First-principles data

Task: estimate the MS0 result for SnCuPd₂ (Pmmn) (remark: doubtful: it includes the strain energy of another functional's geometry).
Answer: relative energy E_rel (reference: Pmma structure) -57.14 meV atom⁻¹

Q: What does r2SCAN+rVV10 shifted to the HSE06 gap give for As₂Se₂S (R-3m)?
A: The refractive index for 589 nm light polarised normal to the c axis is 7.14 and the RI at 589 nm (along c) is 5.60.
As measured, As2Se2S (amorphous) has a refractive index of 2.7 (at 1550 nm).

Task: estimate the r2SCAN-L result for GaPd₃Mg₂ (P-3m1).
Answer: mean atomic volume 15 A^3/atom

Task: estimate the r2SCAN+rVV10 result for SnSrSe₃ (P2₁/c).
Answer: 5s-projected electron count per Sn site in the occupied bands 1.3, occupied Sn 5s band center relative to the valence band maximum -7.65 eV, 5p-projected electron count per Sn site in the occupied bands 2.1, 4p-projected electron count per Se site in the occupied bands 4.8 and occupied Se 4p band center relative to the valence band maximum -1.87 eV

Task: estimate the r2SCAN result for HfTaV2C4 (C2/m) (+3% uniaxial strain along [100]).
Answer: cell parameter a 10.47 Å, b lattice parameter 3.069 Å, lattice constant c 5.335 Å, density ρ 10.03 g/cm3, mean NN distance 2.145 Å and minimum first-shell coordination distance d_min of Hf 2.248 Å

Q: What does r2SCAN give for AuSc₄C₂S (P-6m2)?
A: The perceptual lightness L* is 75, the a* value is -3, the CIELAB yellow-blue coordinate b* is 1 and the CIE 1976 a,b chroma is 3.

Q: What does EAM (force field) give for AlCo₂Ti₃ (P4/mmm) (remark: without LO-TO splitting)?
A: The top zone-centre optical mode is 297 cm⁻¹.

Q: What does HSE06 give for beryllium-site aluminum in BeCd₃Te₄ (P-43m)?
A: The donor level (+/0) above Ev is 2.08 eV and the donor ionization energy (+/0) is 0.02 eV.

Q: What does r2SCAN give for Gd(SO4)F (Pnma)?
A: The G is 39.0 GPa, the tensile modulus is 104 GPa, the Poisson's ratio is 0.33, the density ρ is 4.72 g/cm3, the bulk modulus is 103 GPa and the universal anisotropy index A^U is 3.6.

Q: What does rVV10 give for a two-dimensional crystal of NiTaTe₂ (Pmna) (1 layer thick)?
A: The cleaving energy is 0.5 J/m2.

Q: What does HSEsol give for BeZnSe₂ (I-42d)?
A: The calculated bandgap is 3.5 eV.

Q: What does r2SCAN+rVV10 give for ordered GaTe₀.₅Se₀.₅ (Cm)?
A: The mean atomic volume is 28 A^3/atom.

Task: estimate the r2SCAN+U result for Ba2CoTeO6 (Fm-3m) (at 600 K).
Answer: frequency at 50% cumulative lattice thermal conductivity 72 cm⁻¹ and frequency at 90% cumulative lattice thermal conductivity 293 cm⁻¹

Task: estimate the r2SCAN result for YScO2(O2) (Cm).
Answer: average sound velocity vm 4.42 km/s, max. P-wave velocity VP over all directions 8.76 km/s, speed of the slowest acoustic mode in its slowest direction 2.98 km/s, characteristic acoustic impedance of the polycrystalline material 35.6 MRayl and minimum lattice thermal conductivity at 300 K (Cahill model) 1.31 W m⁻¹ K⁻¹

Task: estimate the HSE06 result for the gallium-carbon pair (Ga_{Si}–C_{Si}) in zinc blende Si₀.₅Ge₀.₅ (F-43m) (chemically ordered alloy) (remark: C_Si–Ga_Si(-1) can rearrange into a lower defect).
Answer: total magnetization for charge state q = -1 0 μB

Task: estimate the r2SCAN result for Sn₂Pt₇YP₂ (I4/mmm).
Answer: shortest Pt–P distance 2.29 Å, shortest Pt–Sn distance 2.77 Å and shortest Y–Pt distance 2.77 Å

Task: estimate the HSE06 result for ScLaSrO₄ (Cmc2₁).
Answer: net spin moment 0.0 μ_B/atom

Q: What does PBEsol+DMFT at 600 K give for RuGaO₄ (P2₁/c)?
A: The magnetic-ion share of the DMFT DOS at the gap edge where that share is smaller (0 if gapless or if a wide band sets the gap) is 51 %.

Task: estimate the r2SCAN+rVV10 result for PdGeS₃ (Cmc2₁).
Answer: elastic stiffness C11 140 GPa, elastic stiffness C12 10.8 GPa, elastic stiffness C13 19.2 GPa, elastic stiffness C22 24.9 GPa, elastic stiffness C23 16.3 GPa and elastic stiffness C33 73.8 GPa

Task: estimate the r2SCAN result for a (100) film of SrScHfPt2 (about 9 Å thick, with Au for the outermost Pt).
Answer: workfunction 3.6 eV

Task: estimate the r2SCAN result for the (111) surface of Zr3In (Pm-3m).
Answer: E_surf 1.7 J/m2

Task: estimate the r2SCAN result for GaRhRuZr (F-43m).
Answer: perceptual lightness L* 75, a* value 4, CIELAB yellow-blue coordinate b* 6 and CIE 1976 a,b chroma 7

Q: What does r2SCAN give for Pb₃Li₁₄Cs₂O₁₄ (Immm)?
A: The G is 47.9 GPa, the tensile modulus is 120 GPa, the Poisson's ratio is 0.25, the density ρ is 5.29 g/cm3, the bulk modulus is 79.5 GPa and the universal anisotropy index A^U is 0.14.

Q: What does MS-PBEl give for hexagonal niobium disilicide?
A: The calculated bandgap is 0.0 eV.
When NbSi2 (P6422) is measured, the band gap is 0 eV (a metal, no gap).

Q: What does LDA give for Zn₂HgMg₂Te₅ (R3m)?
A: The mean atomic volume is 31 A^3/atom.

Task: estimate the r2SCAN result for CrPdAu6 (P4/mmm).
Answer: ⟨q_Bader⟩(Cr) 1.04 e, ⟨q_Bader⟩(Pd) 0.06 e and ⟨q_Bader⟩(Au) -0.18 e

Task: estimate the r2SCAN+rVV10 result for K4Ce3DyS8 (R-3m).
Answer: ab-plane effective electron mass 1.1 m_0 and me*[001] 1.1 m_0

Q: What does HSE06+SOC give for free carriers (electrons) in Rh₂Th (P6₃/mmc)?
A: The Seebeck coefficient S at T = 600 K and doping concentration 1e+18 cm⁻³ is 9 μV K⁻¹, the Seebeck coefficient S at T = 600 K and doping concentration 1e+19 cm⁻³ is 9 μV K⁻¹, the Seebeck coefficient S at T = 600 K and doping concentration 1e+20 cm⁻³ is 7 μV K⁻¹ and the Seebeck coefficient S at T = 600 K and doping concentration 1e+21 cm⁻³ is -10 μV K⁻¹.

Q: What does HSE06 give for FeNa₃H₇ (P4₂/mnm)?
A: The calculated bandgap is 3.9 eV.

Task: estimate the r2SCAN result for Ca3La2As4 (Cmcm) (no spin).
Answer: E_form -1.4 eV per atom

Task: estimate the r2SCAN+rVV10 result for the (001) surface of BaP2 (P21/c) (ending in P over Ba and P).
Answer: E_surf 0.8 J/m2

Task: estimate the PBE result for yellow-phase cesium tin iodide.
Answer: E_form -1.0 eV per atom